First-principles data

compound  space group  case  theory  remark  result  experiment
BeO(10-10) on a RbI(100) substrate  -  -  r2SCAN+rVV10 with HSE06 band edges  -  hole barrier from the film into the substrate -2.43 eV; electron barrier from the substrate into the film 2.56 eV  -
Ag  R-3m, no. 166  -  GGA-PBEsol  -  computed electronic band gap 0.00 eV  Ag (Fm-3m): band gap 0 eV (a metal, no gap)
CuBS1.781Se0.219  I-42d  random alloy  r²SCAN  -  E_f -0.41 eV/atom  -
BaMg3TiN4  Cm, no. 8  -  r²SCAN  -  rms vibrational amplitude of barium along a single axis at T = 0 K 0.037 Å; rms vibrational amplitude of magnesium along a single axis at T = 0 K 0.050 Å; rms vibrational amplitude of titanium along a single axis at T = 0 K 0.037 Å; rms vibrational amplitude of nitrogen along a single axis at T = 0 K 0.056 Å  -
SrCO3  P62, no. 171  -  r²SCAN  -  E_f -2.25 eV/atom  SrCO3 (Pnma): formation enthalpy -1220.1 kJ/mol (298 K)
amorphous Si54Y26Mg20 oxide  -  -  r2SCAN+rVV10  a learned potential made the glass  ρ 3.321 g/cc; elastic modulus 90.883 GPa; mean coordination of the cations 4.791; average distance between bonded atoms 1.947 Å; energy of formation from the elements -3.223 eV/atom  -
Fe3Al  R-3m, no. 166  -  r²SCAN  -  m(Fe) 2.71 μB; m(Al) -0.11 μB  Fe3Al (bcc, CsCl superlattice): ordered moment 1.46 μB (for Fe, Fe I site)
GeV4Se4S4  F-43m, no. 216  -  r²SCAN  -  modulus of the vanadium nuclear quadrupole coupling e²Qq/h 2.67 MHz; highest nuclear quadrupole resonance frequency of vanadium 0.564 MHz; Se-site Vzz 31.2 ×10²¹ V/m²; EFG asymmetry parameter η at the Se site 0.00; S-site Vzz -3.08 ×10²¹ V/m²; EFG asymmetry parameter η at the S site 0.08  -
FeSb2  Pnnm, no. 58  (110) surface plane, top layer Sb, then Sb and 2 Fe  r²SCAN  -  outward displacement of the outermost Sb atoms relative to the slab centre -0.34 Å  -
Zr2CN  P4/mmm  1 + 1 superlattice  vdW-DF3-opt2  -  incompressibility 246 GPa  -
Ti3AlC2 on AlN(10-10)  -  -  r2SCAN with HSE06 band edges  this method failed its lab check  n-SBH 2.33 eV; p-SBH 3.28 eV  -
Ag2HgGeSeS3  Cm, no. 8  -  r²SCAN  -  Ag-site Vzz -5.77 ×10²¹ V/m²; EFG asymmetry parameter η at the Ag site 0.90; EFG asymmetry parameter η at the Ge site 0.49  -